Computed values

[DFT-r2SCAN] Gd2InSbO7 [Imma]: energy above the convex hull = 0.0 meV atom⁻¹, cohesive energy of the solid = 5.71 eV per atom, theoretical density = 7.60 g/cm³, formation enthalpy with spin-orbit coupling = -2.713 eV per atom
[DFT-r2SCAN] MgInSn4 [C2/m]: cell volume per atom = 26 Å^3/atom
[DFT (LDA)] CoNi2Ge [No. 123]: cell volume per atom = 11 Å^3/atom
[DFT-r2SCAN] WMo2 [Cmcm]: zz component of the W electric-field-gradient tensor in its principal axis system = 1.72 ×10²¹ V/m², quadrupole asymmetry parameter for tungsten = 0.01
[DFT-r2SCAN] Pt2Cu5Ge [Pbam]: Pt–Ge nearest-neighbor distance = 2.54 Å, shortest Cu–Cu bond length = 2.58 Å
[r²SCAN+U] Cs3Mn3V4O16 [No. 2]: energy above the convex hull = 0.0 meV atom⁻¹, theoretical density = 3.89 g/cm³
[DFT-r2SCAN] K2Mo2O3(O2)4·4H2O [No. 2]: O–H nearest-neighbor distance = 0.97 Å, shortest O–O bond length = 1.46 Å, Mo–O nearest-neighbor distance = 1.70 Å, K–O nearest-neighbor distance = 2.65 Å
[r²SCAN+U] PuVF6 [No. 2]: magnetic moment on the plutonium atom = 4.39 μB, magnetic moment on the vanadium atom = 1.54 μB
[DFT-r2SCAN] SrPd3Cu2 [P6/mmm]: real part of the dielectric constant at a wavelength of 633 nm = -5.0, imaginary part of the dielectric function at 633 nm = 22
[r²SCANh] ilmenite-type cadmium titanium oxide: calculated E_gap = 4.4 eV [experimental value: CdTiO3 (R-3): band gap = 4.0 eV (film, 151.04 nm, UV-Vis transmission)]
[DFT-r2SCAN] La2NiPd3Ge4 [P-4m2]: abs. cross section per particle volume (small sphere in water, 400–700 nm) = 23 μm²/μm³, abs. cross section per particle volume (small sphere in water, 700–1350 nm) = 7.0 μm²/μm³
[EAM (force field)] L12 TiPt3 [No. 221]: cell volume per atom = 15 Å^3/atom [experimental value: volume = 14.80 Å³/atom (diffraction)]